M06-SX gives tetragonal CrCo2PtN [P4/mmm] a computed Eg of 0.00 eV.

DFT-HSE06 gives monoclinic ZnSbBO5 [C2/c] a computed Eg of 4.40 eV.

mBJ gives monoclinic Cu2SiS3 [Cm] (remark: doubtful: the gap is so narrow that the bands may be crossed or inverted) a computed Eg of 0.08 eV. When Cu2SiS3 (Cc) is measured, the band gap is 2.56 eV (powder).

DFT-HSE06 predicts that tetragonal Na4ZrMo4O16 [I41/a] has a computed Eg of 5.11 eV.

DFT-HSE06 predicts that C16H10HgN4O2 [P-1] has a computed Eg of 2.68 eV.

HSE06+D3 gives Ga34Ge3S35 [Cm] a computed Eg of 1.43 eV.

DFT-HSE06 predicts that orthorhombic BaTm2O4 [Pnma] (remark: 4f levels left out) has a computed Eg of 4.81 eV.

DFT-HSE06 predicts that rhombohedral Zn3N2 [R-3c] (remark: doubtful) has a computed Eg of 1.04 eV. Measurements on Zn3N2 (cubic anti-bixbyite, Ia-3) find a band gap of 1.15 eV (film, optical transmittance and reflectance).

r²SCAN+rVV10 gives orthorhombic Hg·NH3 [Aem2] a computed Eg of 0.00 eV.

DFT-HSE06 gives rhombohedral RbOsF6 [R-3] a computed Eg of 3.83 eV.

r²SCAN+U predicts that monoclinic Mn3Sb(PO4)4 [Pm] has a computed Eg of 0.37 eV.

DFT-HSE06 gives monoclinic K3Ce2YSe6 [C2/m] a computed Eg of 2.94 eV.

r²SCAN+SOC predicts that cubic Ti2Rh [Fd-3m] has a computed Eg of 0.00 eV. When Ti2Rh (phase not stated) is measured, the band gap is 0 eV (a metal, no gap).

DFT-HSE06 gives tetragonal Ag2MgTiS4 [I-4] a computed Eg of 2.38 eV.

DFT-HSE06 predicts that tetragonal Ca4H6O [P42/nmc] has a computed Eg of 4.18 eV.

DFT-HSE06 gives beta-HBO2 a computed Eg of 8.53 eV.

DFT-HSE06 predicts that monoclinic Rb3PaV2Te6 [C2/m] has a computed Eg of 1.90 eV.

B3LYP predicts that tetragonal CuAlTe2 [I-42d] ((001)-plane biaxial strain: +3%) has a computed Eg of 2.34 eV. Experiment gives unstrained CuAlTe2 (I-42d) a band gap of 2.06 eV.

rVV10 predicts that C3H4I2O2 [P21/c] (at 1.5 GPa) has a computed Eg of 2.30 eV.

DFT-r2SCAN gives the (0001) surface of AmCl3 [P63/m] (8.2 Å film) a computed Eg of 0.19 eV.

DFT-HSE06 gives a random alloy of NiTi0.75Mn0.25O3 [R-3] a computed Eg of 3.13 eV.

DFT-HSE06 gives Sn2Pb2SSe3 [R3m] a computed Eg of 0.39 eV.

r²SCAN+U gives La2CuRhO6 [P-1] a computed Eg of 0.00 eV.

G0W0 with spin-orbit coupling gives cubic Cs2GeF6 [Fm-3m] a computed Eg of 11.27 eV.

DFT-HSE06 predicts that monoclinic Ra(IO3)2 [C2/c] has a computed Eg of 5.09 eV.

r²SCAN+D3(BJ) gives rhombohedral C4F6 [R-3m] ((0001)-plane biaxial strain: +3%) a computed Eg of 6.59 eV.

SOGGA gives C8H20Cu2I2N4S4 [P-1] (+0.75% biaxial strain in the (010) plane) a computed Eg of 2.01 eV.

DFT-HSE06 predicts that a chemically disordered alloy of Mg2Ge0.971C0.029 [Fm-3m] has a computed Eg of 0.52 eV.

DFT-HSE06 gives monoclinic LiPr(CO3)2 [C2/c] (remark: 4f levels left out) a computed Eg of 6.77 eV.

DFT-r2SCAN predicts that NaAg2AsS4 [I-42m] has a computed Eg of 1.33 eV.

MVS gives cubic LiScPtSn [F-43m] (under biaxial strain of +3% in the (001) plane, other dimensions fixed) (remark: doubtful: the run may have ended in a false, metastable or unconverged electronic or spin state) a computed Eg of 0.65 eV.

DFT (LDA) gives beta-TeO3 ((10-10)-plane biaxial strain: +1.6%) a computed Eg of 1.26 eV. As measured, unstrained TeO3 (VF3-type rhombohedral (phase I, beta-TeO3), R-3c) has a band gap of 3.25 eV (powder).